DFT results

Ag3SiF7 [Cm, monoclinic], holes by HSE06 with spin–orbit coupling (remark: The holes are so heavy that they may hop rather than move in bands, which the calculation assumes) -> Seebeck coefficient at 600 K and a carrier concentration of 1e+18 cm⁻³ 801 μV K⁻¹, Seebeck coefficient at 600 K and a carrier concentration of 1e+19 cm⁻³ 603 μV K⁻¹, Seebeck coefficient at 600 K and a carrier concentration of 1e+20 cm⁻³ 404 μV K⁻¹, Seebeck coefficient at 600 K and a carrier concentration of 1e+21 cm⁻³ 208 μV K⁻¹
MgZn(TeO3)2 [C2/c, monoclinic] by r2SCAN -> effective mass of electrons 1.30 m₀
Mg3IrO6 [R-3, rhombohedral], (21-34) slab by r2SCAN -> surface energy σ 1.4 J/m^2
K2Zr(BO3)2 [R-3m, rhombohedral], potassium vacancy (VK) by r2SCAN with HSE06 band edges (remark: further charges may be stable) -> ZPL (e⁻ capture at q = 0) 4.41 eV, relaxation energy for electron capture in charge state 0 1.09 eV, mean phonon energy E_ph for capture of an electron by the 0 charge state 81 meV, lower limit of the Huang-Rhys parameter for electron capture at q = 0 13.4, configuration-coordinate crossing-point barrier for electron capture by the 0 charge state 2.53 eV, emission maximum assuming radiative electron capture by a center of charge 0 3.32 eV
Y4PtGa12 [Im-3m, cubic] by r2SCAN -> yttrium electric field gradient (V_zz) 4.88 ×10²¹ V/m², asymmetry parameter of the electric field gradient at Y 0.00, platinum electric field gradient (V_zz) 0.00 ×10²¹ V/m²
MgSiO3 [Pbcn, orthorhombic] by r2SCAN (remark: without LO-TO splitting) -> maximum zone-center phonon frequency (no LO-TO splitting) 1158 cm^-1; vs observed: MgSiO3 (R-3): highest zone-centre phonon = 802 cm⁻¹ (powder, 293 K, Raman spectroscopy)
NaHS [P2_1/m, monoclinic] by CAM-B3LYP (remark: without LO-TO splitting) -> maximum zone-center phonon frequency (no LO-TO splitting) 2709 cm^-1
KSbO3-type Bi3Ru3O11 by r2SCAN -> logarithmic volume derivative of the magnetic moment 5.82, bulk modulus (K) 154 GPa